- α-B2O3 (P3121), -1.5% uniaxial strain along [0001]: MACE-MPA-0 (machine-learned potential) average volume per atom 10.0 Å3/atom; vs experiment: unstrained B2O3 (P3121): volume 9.05 Å³/atom (diffraction)
- tetragonal La2AgGa7 (P4mm): DFT-r2SCAN average volume per atom 20.5 Å3/atom